[r²SCAN+rVV10] PbSnBr4 [C2/m]: volume = 34.4 Å³/atom
[rVV10] CoC₂N₂S₂ [C2/m] (remark: doubtful): volume = 15.3 Å³/atom; vs lab value: volume = 16.55 Å³/atom (2 K, diffraction)
[MS0] CuRh₃ [P4/mmm]: volume = 13.0 Å³/atom
[r²SCAN+SOC] Sn₂Be₂P₃Sb [C2]: volume = 21.7 Å³/atom
[r2SCAN] ZnO₀.₉₇₈Te₀.₀₂₂ [F-43m], random mixed crystal: volume = 12.0 Å³/atom
[r2SCAN] CdRaP₂O₇ [P-1]: volume = 14.1 Å³/atom
[PET-OMAD-S (machine-learned potential)] ZnCd₅SSe₅ [R3], under biaxial strain of -0.5% in the (0001) plane: volume = 26.4 Å³/atom
[r²SCAN+rVV10] YAsS [Pnma]: volume = 20.6 Å³/atom
[r²SCAN+rVV10] SnAsTe₃ [R3m]: volume = 29.9 Å³/atom
[r2SCAN] Al₂Cu₂PtPdZr₂ [P-4m2]: volume = 15.9 Å³/atom
[r2SCAN] Ba2AgAu3In4 [P-4m2]: volume = 26.4 Å³/atom
[SevenNet-l3i5 (machine-learned potential)] SrBaO₂ [P4/mmm]: volume = 20.1 Å³/atom
[r2SCAN] Ca3Cu4Zn2 [C2/m]: volume = 19.6 Å³/atom
[r2SCAN] Au₄PtMn₂ [C2/m]: volume = 16.4 Å³/atom
[r2SCAN] Zn₅CuY₆ [Immm]: volume = 22.3 Å³/atom
[r2SCAN] Hg₃CdBeTe₅ [P1]: volume = 32.3 Å³/atom